compound  space group  case  observed  method  remark  result
spinel zinc thiochromite  Fd-3m  -  a = 9.997 Å (kalininite, spinel, natural mineral with minor Cu, V and Sb)  B3LYP  -  lattice constant a 10.156 Å
rhombohedral V3Mo3RhGa  R3  -  -  r²SCAN  -  lattice constant a 6.891 Å; lattice constant c 8.359 Å; density 8.888 g/cm³; mean distance to the nearest neighbour 2.480 Å
tetragonal Sr2Ti2Sb2OF2  I4/mmm  -  a = 4.109 Å  r²SCAN  -  lattice constant a 4.105 Å; lattice constant c 21.08 Å; density 5.315 g/cm³; mean distance to the nearest neighbour 2.428 Å
trigonal CsPbInCl6  P312  -  -  HSE  -  lattice constant a 7.211 Å; lattice constant c 7.530 Å; density 3.269 g/cm³; mean distance to the nearest neighbour 2.689 Å; shortest distance from Cl to its first shell of neighbours 2.538 Å; longest distance from Cl to its first shell of neighbours 2.538 Å
hexagonal YAuIn  P-62m  -  a = 7.684, c = 3.909 Å (Fe2P type, sample contained a second phase, X-ray powder diffraction)  r²SCAN  -  lattice constant a 7.675 Å; lattice constant c 4.025 Å; density 9.722 g/cm³; mean distance to the nearest neighbour 2.925 Å; shortest distance between two atoms 2.827 Å
TlBiTe2  R-3m  -  a = 4.509, c = 23.13 Å (F5_1)  revPBE  -  lattice constant a 4.626 Å; lattice constant c 24.450 Å
orthorhombic MgIr3  Imm2  biaxially strained by -1.5% in the (001) plane  -  r²SCAN  -  lattice constant a 2.707 Å; lattice constant b 8.670 Å; lattice constant c 4.814 Å; density 17.66 g/cm³; mean distance to the nearest neighbour 2.643 Å; shortest distance from Mg to its first shell of neighbours 2.636 Å
C13H12N2O2  P-1  -  a = 6.737, b = 9.515, c = 10.495 Å (single crystal, 298 K, single-crystal X-ray diffraction, on the paper's own axes)  HSE06+D3  -  lattice constant a 6.638 Å; lattice constant b 8.909 Å; lattice constant c 10.61 Å; density 1.383 g/cm³; mean distance to the nearest neighbour 1.149 Å; shortest distance from C to its first shell of neighbours 1.081 Å
rhombohedral sodium indate  R-3m  -  a = 3.235 Å (rhombohedral delafossite, hexagonal setting)  r²SCAN  -  lattice constant a 3.240 Å; lattice constant c 16.279 Å
Cs2CrO4  Pnma  -  a = 8.363, b = 6.226, c = 11.135 Å (diffraction, on the paper's own axes)  BLYP  -  lattice constant a 8.707 Å; lattice constant b 6.573 Å; lattice constant c 11.705 Å
tetragonal Mo4Ru5Al  P4/mmm  -  -  r²SCAN  -  lattice constant a 2.826 Å; lattice constant c 17.99 Å; density 10.59 g/cm³; mean distance to the nearest neighbour 2.671 Å
GaF3  R-3c  -  a = 5, c = 12.97 Å (VF3 type)  B3LYP  -  lattice constant a 5.149 Å; lattice constant c 13.142 Å
rhombohedral Sc2Hf2Ir3  R-3m  -  -  r²SCAN  -  lattice constant a 4.542 Å; lattice constant c 22.33 Å
monoclinic Ba4PtP  P2/m  -  -  r²SCAN  -  lattice constant a 7.879 Å; lattice constant b 4.626 Å; lattice constant c 8.027 Å; density 4.402 g/cm³; mean distance to the nearest neighbour 3.133 Å; β of the conventional cell 90.82 °
Ba2MnSe4  Fmmm  -1% uniaxial strain along [100]  -  r²SCAN  not the ground state  lattice constant a 6.986 Å; lattice constant b 6.990 Å; lattice constant c 16.27 Å; density 5.399 g/cm³; mean distance to the nearest neighbour 2.723 Å; shortest distance from Mn to its first shell of neighbours 2.456 Å
monoclinic Bi3SbS3Te3  Pm  -  -  r²SCAN+D3(BJ)  -  lattice constant a 7.205 Å; lattice constant b 4.157 Å; lattice constant c 10.32 Å; density 6.785 g/cm³; mean distance to the nearest neighbour 2.896 Å; β of the conventional cell 103.6 °
YBCO (Ba2YCu3O7)  -  -  a = 3.814, b = 3.881, c = 11.639 Å (diffraction, on the paper's own axes)  rev-vdW-DF2  -  lattice constant a 3.804 Å; lattice constant b 3.907 Å; lattice constant c 11.628 Å
anti-NiAs-type niobium mononitride  -  +0.75% [1-100] uniaxial strain  unstrained NbN (fcc, Fm-3m): density = 8.47 g/cm³; unstrained NbN (hexagonal, P63/mmc): a = 2.968, c = 5.548 Å  r²SCAN  -  lattice constant a 2.985 Å; lattice constant c 5.573 Å; density 8.298 g/cm³; mean distance to the nearest neighbour 2.211 Å; shortest distance from N to its first shell of neighbours 2.211 Å; longest distance from N to its first shell of neighbours 2.217 Å
Fe5WSi4  P4/mmm  -  -  GGA-PBEsol  -  lattice constant a 2.717 Å; lattice constant c 14.46 Å; density 8.952 g/cm³; mean distance to the nearest neighbour 2.362 Å; shortest distance between two atoms 2.316 Å
tetragonal Sr2ZnSn2OS6  P-421m  -  a = 9.664, c = 6.33 Å (tetragonal)  BLYP  -  lattice constant a 9.946 Å; lattice constant c 6.549 Å
orthorhombic zirconium orthogermanate  Cmmm  biaxially strained by -0.75% in the (001) plane  -  HSE  -  lattice constant a 6.456 Å; lattice constant b 6.614 Å; lattice constant c 3.075 Å; density 5.763 g/cm³; mean distance to the nearest neighbour 1.926 Å; shortest distance from O to its first shell of neighbours 1.862 Å
Ca2GaO3Br  P4/nmm  at 9 GPa  -  r²SCAN  -  lattice constant a 3.733 Å; lattice constant c 13.83 Å; density 4.785 g/cm³; mean distance to the nearest neighbour 2.141 Å; mean distance from the Ca site to its first shell of neighbours 2.530 Å
trigonal TiHfTaSe6  P3m1  -  -  r²SCAN+D3(BJ)  -  lattice constant a 3.595 Å; lattice constant c 18.47 Å
Hg3AsS4Br  P63mc  -  a = 7.437, c = 9.347 Å (single crystal, 293 K, single-crystal X-ray diffraction)  revPBE+D3  -  lattice constant a 7.500 Å; lattice constant c 8.917 Å